Calculated properties

We ran r²SCAN+rVV10 on K3Na2GaBr6 (C2/m) and found that its electron density of states mass is 1.2 m_e, its effective density of conduction states at 300 K is 3.1e+19 per cm³, its distance to the next conduction band is 0.55 eV, its hole mass is 5.7 m_e, its hole density of states mass is 13 m_e and its effective density of valence states at 300 K is 1.2e+21 per cm³.
We ran r2SCAN on Ca4Cu4Si3 (Cmcm) and found that its states at the Fermi level per eV per atom of its element (Ca 3d) is 0.35, its states at the Fermi level per eV per atom of its element (Cu 3d) is 0.078 and its states at the Fermi level per eV per atom of its element (Si 3p) is 0.28.
We ran r²SCAN+rVV10 on PtC8H12S4 (P-1) and found that its elastic constant (C45) is -1.7 GPa, its elastic constant (C46) is -4.8 GPa and its elastic constant (C56) is 2.5 GPa.
We ran r²SCAN+U on Sr3AgFe2O8 (Pmm2) and found that its volume is 13 Å³ per atom.
We ran r²SCAN+rVV10 on 2H-WSe2 (P63/mmc) and found that its energy of formation is -0.6 eV per atom. Measurements on it find a formation enthalpy of -185.3 kJ/mol, or -0.6402 eV/atom (298 K).
We ran r²SCAN+rVV10 on RbNa2Sn2Br7 (Imm2) and found that its hole mass (along a) is 0.13 m_e and its hole mass (along c) is 0.15 m_e.
We ran r2SCAN on ordered Hf0.25Zr0.75O2 (I-42m) and found that its refractive indices for light polarised (across c) is 2.274 and its refractive indices for light polarised (along c) is 2.148.
We ran r2SCAN on Sc6PSe5 (C2/m) and found that its reflectance (450 nm) is 13 %, its reflectance (550 nm) is 22 %, its reflectance (633 nm) is 42 % and its reflectance (650 nm) is 45 %.
When K2TiF6 (Fm-3m) is calculated with r²SCAN+SOC, the valence spin splitting is 0.00 meV, the valence spin splitting coefficient α is 0.00 eV Å, the conduction spin splitting is 0.00 meV and the conduction spin splitting coefficient α is 0.00 eV Å.
When Ba2Au3Ga (Pmm2) is calculated with r2SCAN, the shear modulus is 17.4 GPa, the Young's modulus is 46.6 GPa, the Poisson ratio is 0.34, the density is 9.19 g/cm³, the hydrostatic bulk modulus is 46.3 GPa and the universal anisotropy index is 0.34.
We ran r²SCAN+rVV10 on Fm-3m LiF(100) on F-43m InP(110) and found that its work of separation is 0.224 J/m², its shortest distance across is 2.32 Å and its interface dipole is -1.32 eV.
We ran r2SCAN on UFe2P2 (I4/mmm) and found that its absorption of a small sphere in water (400 to 700 nm) is 16 μm²/μm³ and its absorption of a small sphere in water (700 to 1350 nm) is 4.7 μm²/μm³.